| Compound | Space group | System | Theory | Result | experiment |
|---|---|---|---|---|---|
| SnSiO4 | Cmmm | sheared by +1.5% between the [001] and [010] axes | LDA (VWN) | computed smallest valence-to-conduction band gap at the same k-point 2.139 eV | - |
| orthorhombic-I ZrO2 | Pbca | - | TPSSh | computed smallest valence-to-conduction band gap at the same k-point 4.941 eV | ZrO2 (monoclinic, P21/c): smallest direct gap 5.3 eV (electron energy loss spectroscopy) |
| Lu2CCl2 | R-3m | at 1.5 GPa | HSE06+D3(BJ) | computed smallest valence-to-conduction band gap at the same k-point 1.809 eV | - |
| bismuth selenide chloride | P21/m | - | HSE06+D3 | computed smallest valence-to-conduction band gap at the same k-point 2.316 eV; median ħω of optical transitions 5.287 eV | - |
| Y2C3N6 | C2/m | - | SCAN | computed smallest valence-to-conduction band gap at the same k-point 2.978 eV | - |
| silver copper indium selenide (AgCuIn2Se4) | I-42m | (100) face, 5.9 Å thick film | HSEsol | computed smallest valence-to-conduction band gap at the same k-point 1.270 eV | AgCuIn2Se4 (alloy, I-42d): band gap 1.14 eV (film, optical absorption) |
| tin lead oxide (Sn3PbO8) | Pm | - | revTPSS | computed smallest valence-to-conduction band gap at the same k-point 0.588 eV | - |
| scandium bismuth oxide (ScBiO4) | C2/c | lattice parameters set to YBiO4 values | r²SCAN | computed smallest valence-to-conduction band gap at the same k-point 1.142 eV | - |